Simulation summary

Task: estimate the r²SCAN+rVV10 result for ZrBi2O5 [P42/n].
Answer: formation energy from the elements -2.2 eV atom⁻¹

Task: estimate the RPA@r²SCAN result for zinc-blende strontium oxide.
Answer: formation energy from the elements -2.8 eV atom⁻¹
As measured, SrO (Fm-3m) has a formation enthalpy of -592 kJ/mol, or -3.068 eV/atom (298 K, Kubaschewski thermochemical tables).